Crystal & Symmetry & Case & Functional & Remark & Result & lab value \\
\hline
cubic AlNaCs$_{2}$F$_{6}$ & Fm$\bar{3}$m & +2% (001) biaxial strain, out-of-plane dimension fixed & DD-r2SCANH & - & theoretical smallest valence-to-conduction band gap at the same k-point 12.34 eV & - \\
Er3PrS6 & P2_1/m & at 600 K & DFT (r2SCAN) & - & frequency at which the normalised accumulated lattice thermal conductivity for 100 nm crystallites reaches 50% 54 1/cm; frequency at which the normalised accumulated lattice thermal conductivity for 100 nm crystallites reaches 90% 111 1/cm & - \\
Ti$_{5}$S$_{4}$ & I4/m & - & DFT (r2SCAN) & - & ρ$_{a}$(300 K) 120 uOhm cm; c-axis resistivity at 300 K 140 uOhm cm & - \\
UCs$_{2}$O$_{2}$Se$_{2}$ & C2/m & at a temperature of 600 K & r2SCAN+rVV10 & - & lattice thermal conductivity (k$_{L}$) 0.73 W/(m K); k$_{L}$ (no isotope scattering) 0.74 W/(m K); κ$_{ph}$ with boundary scattering for 100 nm grains 0.64 W/(m K); phonon thermal diffusivity 0.53 mm²/s; C$_{V}$/V 1.38 MJ/(m³ K); anharmonic phonon linewidth as a percentage of phonon frequency (weighted by heat capacity) 5.6 & - \\
Tl$_{2}$Sb$_{4}$S & R$\bar{3}$m & - & r2SCAN+rVV10 & - & bulk modulus B 30 GPa & - \\
Ba2GaGeN & P21/m & at 300 K & r2SCAN+rVV10 & - & median mean free path of heat carriers 34 nm; median heat-carrier speed 2.0 km s⁻¹; thermal-conductivity-weighted median phonon lifetime 16 ps & - \\
Au$_{3}$K$_{2}$ & Immm & - & DFT (r2SCAN) & - & formation energy from the elements -0.37 eV per atom & - \\
Sn$_{2}$NbTi$_{3}$ & Cmmm & - & DFT (r2SCAN) & - & 5p-projected electron count per Sn site in the occupied bands 3.1; centre of gravity of the occupied Sn 5p states with respect to the Fermi energy -3.20 eV & - \\
4H-SiC & - & (Mg$_{\mathrm{Si}}$ + V$_{\mathrm{Si}}$) complex & DFT (r2SCAN) & Mg_Si–v_Si(+2) can rearrange into a lower defect; Mg_Si–v_Si can rearrange into a lower defect; at or just beyond a band edge in HSE06 & (+/2+) thermodynamic transition level above the valence band edge -0.26 eV & - \\
C$_{8}$H$_{8}$N$_{2}$Br$_{2}$ & C2/m & - & r2SCAN+rVV10 & - & magnitude of the Br quadrupole coupling constant 587 MHz; position of the highest-frequency peak in the bromine NQR spectrum 294 MHz & - \\
LuFe6Ge6 & P6/mmm & - & DFT (r2SCAN) & - & density of states at the Fermi level 0.39 per eV per atom & - \\
Al2MoCrV2Nb2 & Pm & 1 + 1 superlattice & DFT (r2SCAN) & doubtful & ρ 6.674 g/cm³; average nearest-neighbour interatomic distance 2.520 Å; cell parameter a 4.919 Å; length of lattice vector b 4.988 Å; cell parameter along the c axis 4.965 Å; conventional unit-cell parameter β 90.41 degrees & - \\
Aea2 Si2CN4(100) on F-43m CdTe(100) & - & - & r2SCAN+rVV10 with HSE06 band edges & - & ΔE$_{v}$ (Si$_{2}$CN$_{4}$ relative to CdTe) -1.94 eV; ΔE$_{c}$ (Si$_{2}$CN$_{4}$ relative to CdTe) 2.54 eV & - \\
Co8Al & I4/mmm & - & DFT (r2SCAN) & metallic, and in good metals electrons carry most of the heat & electronic contribution to the thermal conductivity (WF law, PBEsol, 300 K) 170 W/(m K); Pugh ratio (K/G) 2.13; longitudinal sound velocity 6.21 km s⁻¹; shear wave velocity 3.34 km s⁻¹; average sound velocity 3.72 km s⁻¹; characteristic Debye temperature Θ 497 K; κ$_{L}$,min 1.4 W/(m K) & - \\
LiNaTe & P4$_{2}$/mmc & - & DFT (r2SCAN) & - & hole effective mass (harmonic mean over directions) 0.639 m₀ & - \\
Sc3Sb2Se & Immm & - & HSEsol & - & lowest q = 0 optical phonon frequency ν$_{opt}$ (minus sign if imaginary) 66.74 1/cm & - \\
CaTl$_{3}$Na$_{3}$Br$_{8}$ & R$\bar{3}$m & - & DFT (r2SCAN) & - & r²SCAN energy gap without spin-orbit interaction 3.14 eV & - \\
CdInAsTe & Pmc21 & - & r2SCAN+rVV10 & - & bulk modulus B 50 GPa & - \\
AlZr$_{2}$Si & Amm2 & - & DFT (r2SCAN) & - & ε$_{1}$ at 633 nm 6.4; imaginary part of the relative permittivity at 633 nm 16 & - \\
Lu$_{2}$Ba$_{3}$O$_{6}$ & I4/mmm & - & hybrid DFT (HSE06) & - & theoretical E$_{g}$ (direct) 3.87 eV; theoretical band gap including spin-orbit coupling 3.87 eV; theoretical E$_{g}$^dir (with SOC) 3.87 eV & - \\
diamond-cubic Ge & Fd-3m & - & DFT (PBEsol) & - & bulk modulus B 68 GPa & bulk modulus 75 GPa (diamond, single crystal, adiabatic) \\
CsRbAt2O6 & Pm & - & r2SCAN shifted to the HSE06 gap + spin-orbit coupling & - & n(0) 2.21; high-frequency dielectric constant 4.89; refractive index at 589 nm 2.41; long-wavelength Δn 0.172; optical birefringence at 589 nm 0.249; direct optical absorption onset E$_{onset}$ at 1 μm⁻¹ 1.86 eV & - \\
InOBr/SiH heterobilayer & - & - & r2SCAN+rVV10 with HSE06 band edges & this method failed a lab check: barrier for holes & ΔE$_{v}$ (SiH relative to InOBr) 2.41 eV & - \\
Na2NiRh2Se6 & C2/m & - & hybrid DFT (HSE06) & - & theoretical E$_{g}$ (direct) 1.09 eV; theoretical band gap including spin-orbit coupling 0.65 eV; theoretical E$_{g}$^dir (with SOC) 0.95 eV & - \\
Bi2FeSbO8 & Cmmm & - & r2SCAN+U & - & shear modulus 70.0 GPa; tensile modulus 184 GPa; Poisson's ratio ν 0.31; ρ 7.60 g/cm³; incompressibility K 162 GPa; universal anisotropic index 2.2 & - \\
Be$_{3}$HgI$_{6}$ & R$\bar{3}$ & (02$\bar{2}$1) surface & r2SCAN+rVV10 & - & E$_{surf}$ 0.20 J/m2 & - \\
SrAgIn2Sn & I4mm & - & WC & - & density of states N(E) averaged over approximately E$_{F}$ ± 0.4 eV 0.265 states/eV per atom & - \\
Tm4NiTl & F-43m & - & r2SCAN, with independent particles & - & imaginary part of the film's refractive index at 365 nm 2.57; n$_{film}$(365 nm) 1.90 & - \\
SrCuSeF & P4/nmm & - & DFT (PBEsol) & - & theoretical bandgap energy 1.30 eV & SrCuSeF (P4/nmm): band gap 2.8 eV (film, UV-vis-NIR optical transmission) \\
Nb$_{5}$Se$_{4}$ & I4/m & - & DFT-LDA & doubtful: it includes the strain energy of another functional's geometry & formation energy from the elements -0.73 eV per atom & - \\
ordered HfS$_{1.5}$Se$_{0.5}$ & Pm & two-dimensional crystal, 3 monolayers & GAM & doubtful & surface electron affinity χ 4.88 eV & - \\
K2Al2O3F2 & C2/m & electrons & HSE06 + spin-orbit coupling & - & Seebeck coefficient (1e+18 cm⁻³ doping, 900 K) -546 μV/K; Seebeck coefficient (1e+19 cm⁻³ doping, 900 K) -350 μV/K; Seebeck coefficient (1e+20 cm⁻³ doping, 900 K) -166 μV/K & - \\